Calculations on rhombohedral Cu2 Mg4 Pd1 (space group R-3m, no. 166) with r²SCAN yield a bare Drude plasma energy of 6.27 eV, a minimum unscreened plasma energy over polarizations of 5.61 eV, a ħω of the lowest plasmon of 11.34 eV, a localized surface plasmon resonance quality factor −ε_1/ε_2 at 633 nm of 1.5, a percentage of solar radiation absorbed by an opaque slab of 24 % and a visible light transmittance of a 10 nm film of 34 %.
With rigid-ion Morse (force field), we obtain for 2H-CuAlO2 (space group P63/mmc) (+0.8% uniaxial strain along [11-20]) an energy difference ΔE with respect to the unstrained lattice of 0.466 meV atom⁻¹ and a stress along the uniaxial loading direction (positive for tension) of 1.907 GPa.
With HSE06, we obtain for orthorhombic Ba2 Bi2 Nb2 O12 Ti1 (space group Fmm2, no. 42) a net magnetization of 0.00 μB per atom.
With r²SCAN+U and HSE06, we obtain for rhombohedral Hf1 O6 Sc2 V1 (space group R3, no. 146) an elastic modulus c15 of -2.6 GPa.
Calculations on trigonal Ge1 Sc1 Se3 (space group P-31m, no. 162) with r²SCAN+rVV10 yield a bulk modulus K of 31 GPa.
With r²SCAN+rVV10, we obtain for Tl2IrBr2F4 (space group C2/m) an energy above the convex hull of 44 meV atom⁻¹, a crystal binding energy relative to isolated atoms of 3.54 eV/atom, a ρ of 7.47 g/cm³ and a formation enthalpy with spin-orbit coupling of -1.422 eV/atom.
Calculations on cubic Dy1 Tl3 (space group Pm-3m, no. 221) with r²SCAN yield an optical reflectivity R at 450 nm of 65 %, an optical reflectivity R at 550 nm of 72 %, an optical reflectivity R at 633 nm of 76 % and an optical reflectivity R at 650 nm of 75 %.
With r²SCAN, we obtain for Cu2HgSiSTe2Se (space group Cm) (+2.4% shear strain between [001] and [010]) a lowest optical phonon frequency at Γ (imaginary shown as negative) of 22.35 cm⁻¹.
With r²SCAN, we obtain for monoclinic Ca3 Cu3 Ga8 (space group C2/m, no. 12) a mean Bader charge on calcium atoms of 1.34 e, a mean Bader charge on copper atoms of -0.50 e and a mean Bader charge on gallium atoms of -0.32 e.
With r²SCAN, we obtain for orthorhombic Al3 Ga2 Ti3 (space group Pmmm, no. 47) an elastic modulus c11 of 212 GPa, an elastic modulus c12 of 80.0 GPa, an elastic modulus c13 of 72.6 GPa, an elastic modulus c22 of 207 GPa, an elastic modulus c23 of 65.9 GPa and an elastic modulus c33 of 213 GPa.
Calculations on cubic Rh1 Ti2 Zn1 (space group Fm-3m, no. 225) with BLYP (remark: doubtful: it includes the strain energy of another functional's geometry) yield a heat of formation of -0.40 eV/atom.
With r²SCAN+rVV10, we obtain for orthorhombic Cs2 Li2 Nb1 Te4 (space group C222, no. 21) a density of states at the Fermi level with spin-orbit coupling of 0.21 per eV per atom.
Calculations on interstitial Ca in a-TiO2 with HSE06 (remark: this method failed its lab check; a learned potential made the glass; the carrier often lies away from the defect) yield a standard deviation of the (+2/+1) charge transition level above the VBM across sites of 0.14 eV and a standard deviation of the (+1/0) charge transition level above the VBM across sites of 0.12 eV.
Calculations on electrons in the conduction band of monoclinic Cu1 Mg1 Se3 Y1 (space group P2_1/m, no. 11) with HSE06 + spin-orbit coupling yield a thermopower S with 1e+18 carriers/cm³ at 300 K of -404 uV/K, a thermopower S with 1e+19 carriers/cm³ at 300 K of -213 uV/K and a thermopower S with 1e+20 carriers/cm³ at 300 K of -68 uV/K.
With r²SCAN+U, we obtain for CaFe2(P2O7)2 (space group P-1) (at 600 K) a 3rd-order/2nd-order force ratio in percent for thermal displacements with classical statistics of 19, a 100 × τ_4ph⁻¹/τ_total⁻¹ for heat-carrying modes of 26 and a percentage of lattice thermal conductivity from wave-like tunnelling of 44.
Calculations on orthorhombic Cu3 Ga1 Hf2 (space group Fmmm, no. 69) with r²SCAN yield a mean Bader atomic volume of hafnium of 14.4 Å³, a mean Bader atomic volume of copper of 15.6 Å³ and a mean Bader atomic volume of gallium of 17.3 Å³.
Calculations on spinel CuTi2S4 with r²SCAN yield an EFG V_zz (Cu) of 0.00 ×10²¹ V/m², an EFG V_zz (Ti) of 1.71 ×10²¹ V/m², a titanium electric field gradient (EFG) asymmetry parameter of 0.00, a magnitude of the Ti quadrupole coupling constant of 10.2 MHz, a highest nuclear quadrupole resonance frequency of titanium of 2.18 MHz and an EFG V_zz (S) of 1.83 ×10²¹ V/m².
With r²SCAN, we obtain for orthorhombic Ni1 Pa1 Rb1 S3 (space group Cmcm, no. 63) an energy above the convex hull of 0.0 meV atom⁻¹, a crystal binding energy relative to isolated atoms of 5.03 eV/atom, a ρ of 5.43 g/cm³ and a formation enthalpy with spin-orbit coupling of -1.591 eV/atom.
Calculations on RuIn3 (space group P42/mnm) with HSE06 yield a length of lattice vector a of 7.006 Å, a unit-cell edge length c of 7.265 Å, a ρ of 8.299 g/cm³ and an average distance from each atom to its closest neighbor of 2.664 Å. When it is measured, a = 6.995, c = 7.236 Å (powder X-ray diffraction).
With HSE06 + spin-orbit coupling, we obtain for GaAs/MgS0.9375Se0.0625 on GaAs(110) (remark: this method failed a lab check: barrier for electrons) an electron barrier from GaAs into MgS0.9375Se0.0625 of 0.509 eV.
Calculations on AlCdPt2In2 (space group P-4m2) (on the lattice of MgCdPt2In2) with r²SCAN yield a lowest optical phonon frequency at Γ (imaginary shown as negative) of 67.69 cm⁻¹.
Calculations on orthorhombic As4 Ni6 P2 Sr3 (space group Immm, no. 71) with r²SCAN yield a Sr-4d N(E_F) per eV per Sr atom of 0.36, a Ni-3d N(E_F) per eV per Ni atom of 0.76, an As-4s N(E_F) per eV per As atom of 0.031, an As-4p N(E_F) per eV per As atom of 0.54 and a P-3p N(E_F) per eV per P atom of 0.30.
With r²SCAN with HSE06 band edges, we obtain for O-site Cl in orthorhombic Ga2 Ge1 O5 (space group Cmcm, no. 63) (Wyckoff position 8f (0, 0.05, 0.62)) (remark: further charges may be stable) a number of unpaired electrons per defect of charge +1 of 0.00 and a number of unpaired electrons per defect of charge 0 of 1.
With HSE06, we obtain for N-site S in tetragonal B1 Ca3 N3 (space group P4/mmm, no. 123) (1c position, (x, y, z) = (0.5, 0.5, 0)) an E(0/1+) - E_VBM of 1.30 eV and an E_CBM - E(0/1+) of 0.02 eV.